First-principles data

Rb$_{2}$Ge$_{2}$O$_{5}$ [R32]
functional: r2SCAN+rVV10
energy above the convex hull of competing phases: 30 meV/atom

CdHgSSe [P3m1]
functional: PBEsol0
calculated energy band gap: 1.17 eV

Ag$_{2}$CuIn [I$\bar{4}$m2]
functional: PBEsol
min. optical phonon freq. at Γ (imag. as negative): 97.76 cm^-1
ρ$_{ph}$(300 K) in the ab plane: 5.202 micro-ohm cm
phonon-limited resistivity along the c axis at room temperature: 5.970 micro-ohm cm
EPC constant λ: 0.336
300 K electron mean free path: 16.11 nm

ordered In$_{0.25}$Al$_{0.75}$Sb [Pmm2]
functional: PBE
remark: doubtful
low-frequency dielectric constant: 16.4

nitratine (NaNO$_{3}$)
functional: SevenNet-0 (machine-learned potential)
volume: 13.0 A^3/atom
measured: volume 12.50 Å³/atom (diffraction)

AlBN2 [R3m], +1% uniaxial strain along [0001]
functional: PET-OMAD-S (machine-learned potential)
volume: 8.3 A^3/atom

zinc-blende ZnS, (001) in-plane biaxial strain of +2.4%
functional: Stillinger-Weber (force field)
volume: 20.1 A^3/atom
measured: unstrained ZnS (F-43m): volume 19.84 Å³/atom (diffraction)

ZnTe:P,S ([P] = 10^17 cm⁻³, [S] = 10^17.5 cm⁻³) grown at 900 °C with anion share 0.2
functional: r2SCAN
decimal logarithm of the hole number density per cubic centimetre: 17.80
base-10 logarithm of the compensating charge per cubic centimeter: 12.03
supersaturation in energy terms: -0.825 eV

CuNiF$_{6}$ [P2$_{1}$/c]
functional: r2SCAN+U
magnetic moment per atom: 0.12 μB/atom

Na2CoO3 [Cmme]
functional: r2SCAN
crystal density: 2.69 g/cm3
energy above the convex hull of competing phases: 75 meV/atom
atomisation energy per atom: 3.96 eV atom⁻¹

Ba2ScSbO6 [Fm-3m]
functional: r2SCAN
magnetic moment per atom: 0.00 μB/atom

CrGeO$_{3}$(OH) [Pm]
functional: r2SCAN+U
volume: 8.5 A^3/atom

NdTl [Cmcm]
functional: PBE
crystal density: 9.14 g/cm3
energy above the convex hull of competing phases: 39 meV/atom
D(E$_{F}$): 1.15 per eV per atom

BaEuAl$_{4}$O$_{8}$ [P$\bar{3}$1m]
functional: the Hubbard-I limit (on PBEsol, with multiplets scaled to measurement)
valence state of the f-block ion (Hubbard-I limit): 2

Hf3ZrC4 [Pm-3m]
functional: PBE
volume: 12.7 A^3/atom

BaGe$_{3}$ [P6$_{3}$/mmc]
functional: r2SCAN
solar absorption efficiency of a flat surface: 47 %
plasmonic FOM (−Re ε/Im ε) at 633 nm: 0.00
optical reflectivity at a wavelength of 633 nm: 52 %
light transmittance τ$_{v}$ of a layer of thickness 10 nm under daylight illumination: 38 %
633 nm reflectivity contrast between light polarizations: 36 points
ratio of the second-largest to the largest principal plasma energy: 0.29

Ba$_{2}$Mn$_{2}$SnAs$_{4}$ [Pm]
functional: r2SCAN
magnetic moment per atom: 0.00 μB/atom

FeSe [P4/nmm]
functional: r2SCAN
energy separation between the highest and second-highest valence bands at the VBM k-point: 1.01 eV
minimum energy separation to the next conduction band for states near the CBM: 0.00 eV
minimum VB1–VB2 splitting over states near the VBM: 0.77 eV

Ru2RhB4 [R-3m]
functional: r2SCAN
volume: 9.7 A^3/atom

MgGeN$_{2}$ [R3m]
functional: LDA
volume: 11.8 A^3/atom

Rb$_{3}$AgCl$_{4}$ [Pm$\bar{3}$m]
functional: LDA
one-third of the trace of the high-frequency dielectric tensor: 3.207
direction-averaged n(0): 1.791
birefringence (n$_{e}$ − n$_{o}$): 0.000

Co$_{2}$(AsO$_{4}$)Cl [P2$_{1}$/m]
functional: PBE
crystal density: 4.26 g/cm3
energy above the convex hull of competing phases: 117 meV/atom
atomisation energy per atom: 4.28 eV atom⁻¹

Na2PdSe2 [Cmc21], gap: own, wavelength: 589, thickness: 500
functional: r2SCAN
calculated absorption onset offset E$_{onset}$ − E$_{g}$: 0.51 eV
calculated Kane energy parameter of the lowest vertical band-to-band transition: 0.21 eV
polarization anisotropy of the absorption onset: 0.10 eV
absorption coefficient at 589 nm: 28.85 per μm
theoretical maximum solar cell efficiency for a film 500 nm thick: 17.8 %
real part of the complex refractive index at 589 nm: 3.63

RbScSe$_{2}$ [R$\bar{3}$m]
functional: r2SCAN+rVV10
crystal density: 4.42 g/cm3
atomisation energy per atom: 4.48 eV atom⁻¹